Computed values

rock-salt lithium hydride by r²SCAN => hull distance 0.0 meV per atom, cohesive energy 2.42 eV/atom, ρ_calc 0.82 g/cm^3; vs experiment: cohesive energy 2.49 eV per atom (with the zero-point energy taken out), density 0.78 g/cm³ (relative density)
tantalum oxyphosphate (Cc, monoclinic) by r²SCAN => hull distance 20 meV per atom, cohesive energy 6.44 eV/atom, ρ_calc 5.45 g/cm^3, DFT+SOC formation energy -2.789 eV/atom